DFT results

crystal	space group	case	functional	volume [Å³/atom]	observed
ordered Mg$_{0.25}$Zn$_{0.75}$O	Pm$\bar{3}$m	-	PET-OMAD-S (machine-learned potential)	9.6	-
ordered Mg$_{0.5}$Zn$_{0.5}$O	P$\bar{4}$m2	(100) in-plane biaxial strain of -1.6%	r2SCAN	11.6	-
B3 BeSe	-	-	rSCAN	17.1	-
Ti$_{2}$HfN$_{3}$	P$\bar{3}$m1	-	PBEsol	10.0	-
AuSnSe	P213	-	r2SCAN	23.8	-
CaAl2Si2	P-3m1	-	PET-OMAD-S (machine-learned potential)	20.6	volume 21.11 Å³/atom (diffraction)
O3-NaCoO2	R-3m	-	LDA	8.9	-
SnInLiSe$_{4}$	I$\bar{4}$	-	r²SCAN+rVV10	27.8	-
K2NaRhF6	Fm-3m	-	r2SCAN	14.4	volume 14.62 Å³/atom (diffraction)
HgAs$_{2}$O$_{6}$	P$\bar{3}$1m	-	PET-OMAD-S (machine-learned potential)	11.7	volume 11.28 Å³/atom (293 K, diffraction)
HgTlSbTe$_{3}$	R$\bar{3}$m	-	r²SCAN+rVV10	34.1	-
blue gold (In$_{2}$Au)	-	(111) in-plane biaxial strain of +1%	r2SCAN	23.9	unstrained In2Au (Fm-3m): volume 22.91 Å³/atom (diffraction)
ClO$_{2}$F	P$\bar{1}$	-	r²SCAN+rVV10	14.9	-
SnZnN$_{2}$	Pmc2$_{1}$	-	HSE06	13.4	-
HfTa$_{3}$C$_{4}$	P4/mmm	-	PBEsol	11.2	-
Cu	-	-	PBEsol	11.4	volume 11.60 Å³/atom (diffraction)